Computed values

| crystal | symmetry | lab value | functional | Co spin magnetic moment ms [μ_B] |
|---|---|---|---|---|
| Co₂B (dicobalt boride) | I4/mcm | ordered moment = 0.81 μB (single crystal, for Co, magnetometry) | r²SCAN-L | 1.28 |